hcp Mg [P63/mmc], +3% biaxial strain in the (0001) plane
functional: r²SCAN
ρph(300 K) in the ab plane: 4.715 μΩ·cm
phonon-limited resistivity along the c axis at room temperature: 4.720 μΩ·cm
electron-phonon coupling constant λ: 0.260
electronic MFP λe (T = 300 K): 24.29 nm
measured: unstrained Mg (P63/mmc): resistivity 4.55 μΩ cm (in the basal plane, 293 K, critical evaluation of published data), resistivity 3.94 μΩ cm (single crystal, along c, 300 K), electron–phonon coupling constant 0.35